Crystal	Symmetry	System	Theory	Result	measured
Fe2Ni2PSi	P21/m, #11	no spin	r²SCAN	formation energy per atom -0.21 eV/atom	-
GaI	Pnma, #62	-	r²SCAN+rVV10	D_calc 5.21 g/cm^3; ΔE vs. competing phases 69 meV per atom; energy of cohesion 2.54 eV/atom	-
KZnAs	P63/mmc	-	r²SCAN+rVV10	static dielectric constant κ 11.6	-
AcNaPo2	R-3m, #166	element: Na	PBEsol, harmonic	softest optical mode frequency at q = 0 in GGA-PBEsol (negative if unstable) 66 1/cm; PBEsol wavenumber of the highest mode at q = 0 with no LO-TO correction 132 1/cm; PBEsol frequency of the softest cell-doubling mode (negative values denote imaginary modes) 21 1/cm; PBEsol minimum phonon frequency ω_min (negative if imaginary, otherwise set to 0) 0 1/cm; maximum phonon frequency (PBEsol) 150 1/cm; centroid of the PBEsol phonon density of states 78 1/cm	-
CaNiZnSi	Cmcm	wavelength: 633, thickness: 10	PBEsol, from the optical spectrum	intraband plasma frequency 5.36 eV	-
CaNi3	P63/mmc	-	r²SCAN+rVV10	D_calc 5.52 g/cm^3; energy of cohesion 4.24 eV/atom; electronic DOS g(E_F) 0.94 per eV per atom	-
F6GaLiRb2	Fm-3m, #225	-	r²SCAN	D_calc 4.43 g/cm^3; ΔE vs. competing phases 10 meV per atom; energy of cohesion 4.21 eV/atom	-
LaThAl3	Cmcm	-	r²SCAN	D_calc 5.78 g/cm^3; ΔE vs. competing phases 28 meV per atom; energy of cohesion 4.59 eV/atom; electronic DOS g(E_F) 0.51 per eV per atom	-
SeSiZn3	P3m1, #156	two-dimensional structure, 1 layer	rev-vdW-DF2	cleaving energy 0.39 J/m2	-
CsF3Pb	R3m, #160	-	r²SCAN+rVV10	wavenumber of the lowest optical phonon at the Γ point 32 1/cm; highest phonon frequency at Γ with the non-analytical term correction 369 1/cm; mean infrared-active phonon frequency 45 1/cm	-
Bi2MgFeO6	R3	-	r²SCAN+U	formation energy per atom -1.68 eV/atom	-
PZnZr	P-62m, #189	-	PBE	cell parameter a 6.741 Å; cell parameter along the c axis 3.703 Å; D_calc 6.412 g/cm^3; nearest-neighbor distance averaged over all atoms 2.553 Å; shortest Zn–neighbor distance in the first coordination shell 2.523 Å; maximum first-shell Zn–neighbour separation r_max 2.558 Å	-
Lu3Ni2O9Ta	P212121, #19	compare: mixture	RPBE against the same mixture relaxed again	RPBE reaction energy for formation from the competing phases 54 meV per atom	-
1T-PdTe2	-	-3% uniaxial strain along [11-20]	PBEsol	resistivity ρ at 300 K 17.2 micro-ohm cm	unstrained PdTe2 (CdI2 type, P-3m1): resistivity = 60 μΩ cm (ceramic, 300 K, electrical resistivity)
SbSmTe	P4/nmm, #129	-	r²SCAN+rVV10	D_calc 7.62 g/cm^3; ΔE vs. competing phases -102 meV per atom; electronic DOS g(E_F) 0.21 per eV per atom	-
C10N20Sr4Zr3	Pc, #7	-	HSE06	calculated direct band gap 3.40 eV	-
Al3Cu2	R-3m, #166	-	EAM (force field)	mean atomic volume 13.4 Å^3/atom	-
Fe3S4Se2	P21/c, #14	temperature: 600, doping: 21	a constant relaxation time in r²SCAN with spin-orbit coupling	thermoelectric power for 10²¹ electrons/cm³ at 600 K assuming a constant relaxation time -216 uV/K; Seebeck coefficient at 600 K and a hole concentration of 10²¹ cm⁻³ in the constant relaxation time approximation 181 uV/K	-
Zr3TiN4	Pm-3m	-	PBEsol	mean atomic volume 11.3 Å^3/atom	-
AsMg6PSb2	C2/m, #12	-	PBE	density of states within about 0.4 eV of the Fermi energy 0.164 states/eV per atom	-
Ag2Cu2K3O8	P-1, #2	-	r²SCAN	formation energy per atom -0.79 eV/atom	-
B2NaS6Tl	P1, #1	start: r²SCAN	G0W0@r²SCAN	minimum direct gap from r²SCAN-based G₀W₀ 3.82 eV; smallest vertical gap minus band gap by single-shot GW on r2SCAN orbitals 0.42 eV	-
L10 IrMn	P4/mmm, #123	-	r²SCAN	D_calc 15.14 g/cm^3; energy of cohesion 5.65 eV/atom; electronic DOS g(E_F) 0.47 per eV per atom	-
BeS2	Pa-3, #205	-	r²SCAN	calculated electronic band gap 1.87 eV	-